[r2SCAN+rVV10] C10H14Cl2CoN2O2 (space group P-1): average volume per atom = 9.6 Å3/atom [observed: volume = 10.18 Å³/atom (293 K, diffraction)]
[r2SCAN+rVV10] MnMg3Se4 (space group Pmn2_1): stiffness matrix element C44 = 14.4 GPa, stiffness matrix element C55 = 14.5 GPa, stiffness matrix element C66 = 15.4 GPa
[DFT-r2SCAN] LaSn4 (space group Imma): EFG tensor eigenvalue V_zz for La = 5.79 ×10²¹ V/m², EFG asymmetry (La) = 0.53, magnitude of the La quadrupole coupling constant = 28.9 MHz, position of the highest-frequency peak in the lanthanum NQR spectrum = 6.00 MHz
[DFT-r2SCAN] NbRhZn (space group Imm2): average volume per atom = 15.0 Å3/atom
[DFT-PBEsol] V2AlC (space group R3m): E_f = -0.57 eV atom⁻¹ [observed: V2AlC (P63/mmc): formation enthalpy = -188 kJ/mol (at 298 K, from a reaction's equilibrium temperature)]
[r2SCAN+SOC] Nb3LaO9 (space group C2/m): spin-splitting energy ΔE (VB) = 0.00 meV, valence-band spin-splitting coefficient α = 0.00 eV Å, conduction-band spin splitting = 0.00 meV, conduction-band spin-splitting coefficient α = 0.00 eV Å
[r2SCAN+U+rVV10] Cs4FeO3 (space group P-1), at 300 K: cubic-to-harmonic force ratio in percent at classical thermal displacements = 28, Γ_4ph as a percentage of Γ_total for heat-carrying phonons = 20, 100 × κ_C/(κ_P + κ_C) = 35
[r2SCAN and r2SCAN+rVV10] Mg4Se3S (space group R3m): ω_LO,max = 396 cm-1
[DFT-r2SCAN] Ru3Y3Ce (space group R3m): imaginary dielectric function ε_2 (interband only) at 0.5 eV = 57, imaginary dielectric function ε_2 (interband only) at 0.75 eV = 32, imaginary dielectric function ε_2 (interband only) at 1 eV = 34, imaginary dielectric function ε_2 (interband only) at 1.25 eV = 31, imaginary dielectric function ε_2 (interband only) at 1.5 eV = 26, imaginary dielectric function ε_2 (interband only) at 2 eV = 24
[HISS] AlRhRuMo5 (space group Pmm2) (remark: doubtful): near-Fermi-level density of states (DOS, window half-width ≈ 0.2 eV) = 0.291 states/eV per atom
[r2SCAN+U+rVV10 shifted to the HSE06 gap] MoTlNaBr6 (space group P-31c): n_⊥c (λ = 589 nm) = 2.32, c-axis refractive index at 589 nm = 2.24
[r2SCAN+rVV10] C12H10N2S2Sn (space group P-1): pressure derivative of the band gap = -86.3 meV/GPa, calculated ∂E_g/∂(ln V) = 0.99 eV, calculated logarithmic volume derivative of the minimum direct bandgap = 0.82 eV, bulk modulus of elasticity = 11.4 GPa
[MS1] AlW (space group Pm-3m): average volume per atom = 15.0 Å3/atom
[DFT-r2SCAN] Cs2IrTe3O12 (space group C2/m), at 600 K: median heat-carrier MFP = 14 nm, median v_g of heat-carrying phonons = 2.8 km s⁻¹, median phonon scattering time for heat-carrying modes = 5.9 ps
[DFT-PBEsol] WSi4C5 (space group R3m), Sn_Si (site 4 of 4), 1 in 16 (remark: doubtful: the cells may differ in a second way, such as a distortion that only some of them made, so their differences needn't come from the stated change): energy of substitution = 2.82 eV
[DFT-PBEsol] BaAg2O2 (space group I41/amd): frequency of the lowest Γ-point optical mode (negative values denote imaginary frequencies) = 31.61 cm-1